{"compound": "TiTaW2", "space_group": "P4/mmm", "method": "GGA-PBE", "frequency of the lowest Γ-point optical mode (negative values denote imaginary frequencies) [1/cm]": 109.8}
{"compound": "Sn3TeI2Br2", "space_group": "P-3m1, trigonal", "method": "r2SCAN, of the electrons alone", "refractive index anisotropy (Δn)": 0.706, "real part of the refractive index": 2.879}
{"compound": "SrRu2B2", "space_group": "I4/mmm, tetragonal", "method": "isotropic Eliashberg theory in PBEsol", "T_c (isotropic Migdal–Eliashberg) [K]": 0.1}
{"compound": "dicobalt silicate", "space_group": "Fd-3m, cubic", "method": "r2SCAN+U", "shear modulus μ [GPa]": 90, "Young's modulus of elasticity [GPa]": 236, "experiment": "Co2SiO4 (olivine, Pnma): shear modulus 62 GPa (single crystal, 298 K, isotropic average)"}
{"compound": "body-centered cubic wolfram", "system": "-1% isotropic strain within the (111) plane", "method": "DFT-LDA", "average volume per atom [Å3/atom]": 15.4, "experiment": "unstrained W (Im-3m): volume 15.85 Å³/atom (298 K, diffraction)"}
{"compound": "K4MgH6", "space_group": "R-3c, rhombohedral", "method": "DD-RSH-CAM", "calculated lowest direct band-to-band transition energy minus band gap in DD-RSH-CAM [eV]": 0.25}
{"compound": "ZrAu2In", "space_group": "Fm-3m, cubic", "system": "keeping the ZrCu2In lattice", "method": "LDA (VWN)+SOC", "N(E) within ~0.2 eV of E_F [states/eV per atom]": 0.308}
{"compound": "cubic thallium manganese trichloride", "method": "GGA-PBE", "density [g/cc]": 4.75, "formation energy with respect to competing phases [meV per atom]": 11, "atomisation energy per atom [eV atom⁻¹]": 3.13, "experiment": "TlMnCl3 (phase not stated): density 4.856 g/cm³ (298 K, from lattice constants)"}
{"compound": "Cs2SeF6", "space_group": "P-3m1, trigonal", "method": "r2SCAN+rVV10", "maximum phonon frequency ω_max at the Gamma point (no NAC) [1/cm]": 524, "dominant Raman peak position (120–400 cm⁻¹ window) [1/cm]": 371, "dS/dΩ of the strongest Raman line within 120–400 cm⁻¹ [10⁻⁹ per cm and steradian]": 107.9, "total Raman scattering efficiency in the 120–400 cm⁻¹ range (excluding LO modes) [10⁻⁹ per cm and steradian]": 176.1, "integrated intensity of the strongest Raman peak between 120 and 400 cm⁻¹ relative to the whole spectrum [%]": 37}
{"compound": "radium difluoride", "space_group": "Fm-3m, cubic", "method": "r2SCAN0", "calculated lowest direct bandgap [eV]": 9.23, "density [g/cc]": 6.79, "formation energy with respect to competing phases [meV per atom]": -922, "experiment": "density 6.74 g/cm³ (CaF2 type, X-ray diffraction)"}
{"compound": "zinc-blende gallium monophosphide", "space_group": "F-43m, cubic", "system": "+1.6% isotropic strain within the (001) plane", "method": "AM05", "calculated direct band gap [eV]": 1.621, "experiment": "unstrained GaP (F-43m): smallest direct gap 2.76 eV (E0 transition)"}
{"compound": "GaSe, doped with 10^17.55 cm⁻³ Cd, grown at 800 °C with anion share 1 and 10^0 bar of hydrogen", "method": "VASP (PBEsol with hybrid band edges)", "log10 of the p-type carrier density in 1/cm³": 16.46, "base-10 logarithm of the compensating charge per cubic centimeter": 16.88, "chemical-potential supersaturation [eV]": -0.00222}
{"compound": "Sr3Cu2O4Br2", "space_group": "I4/mmm, tetragonal", "method": "r²SCAN", "minimum plasma energy over polarizations [eV]": 0.05, "planar-surface α_s [%]": 71, "plasmonic quality factor −ε_1/ε_2 at 633 nm": 0.00, "optical reflectivity at a wavelength of 633 nm [%]": 11, "difference in %R between polarizations (λ = 633 nm) [points]": 1}
{"compound": "Ba3Mg6Pt2Cu4", "space_group": "I4/mmm, tetragonal", "method": "r²SCAN", "density [g/cc]": 5.73, "atomisation energy per atom [eV atom⁻¹]": 3.18, "DOS at the Fermi level [per eV per atom]": 0.48}
{"compound": "Ta3WC2As2", "space_group": "P3m1, trigonal", "method": "r²SCAN", "net magnetization [μB/atom]": 0.00}
{"compound": "ordered Cd0.5Hg0.5Te", "space_group": "P3m1, trigonal", "method": "GGA-PBEsol", "remark": "doubtful", "average linear thermal expansion coefficient at 300 K [ppm/K]": 4.838}